Calculated properties

We ran HSEsol on LiYSe2 (R-3m) and found that its computed least direct gap is 3.54 eV, its density is 4.72 g/cm³ and its energy above competing phases is -57 meV/atom.
We ran PBEsol on SnCdSe2 (R-3m) (on the lattice of PbCdSe2) and found that its computed band gap is 0.00 eV.
When ThBN (Cmcm) is calculated with r²SCAN+rVV10, the net magnetic moment is 0.00 μB/atom.
When Ag2Se (Cmce) is calculated with r2SCAN, the formation energy is -0.09 eV/atom. When Ag2Se (P212121) is measured, the formation enthalpy is -43 kJ/mol, or -0.15 eV/atom (298 K, thermochemical tables).
We ran r2SCAN on Fe2BeSi (I4/mmm) and found that its density is 6.24 g/cm³, its cohesive energy is 4.62 eV/atom and its states at Fermi level is 0.546 per eV per atom.
We ran r²SCAN+rVV10 on TlHg3O2F3 (C2) and found that its density is 10.06 g/cm³ and its cohesive energy is 2.61 eV/atom.
When KTiTaO5 (P21/m) is calculated with r2SCAN, the net magnetic moment is 0.00 μB/atom.
When Mo5GaGe2 (I4/mcm) is calculated with r2SCAN, the formation energy is -0.14 eV/atom.
When LiSr2Be2N3 (C2/c) is calculated with r²SCAN+rVV10, the net magnetic moment is 0.00 μB/atom.
When Sc4Pt7Ga6 (Im-3m) is calculated with r2SCAN, the density is 11.68 g/cm³, the energy above competing phases is -43 meV/atom, the cohesive energy is 5.38 eV/atom and the states at Fermi level is 0.28 per eV per atom.
When RbIn4Br5 (P4/mmm) is calculated with r²SCAN+rVV10, the mean electron effective mass is 0.31 m_e.
When Bi2InSe4I (R3m) is calculated with r²SCAN+rVV10, the energy above competing phases is 32 meV/atom.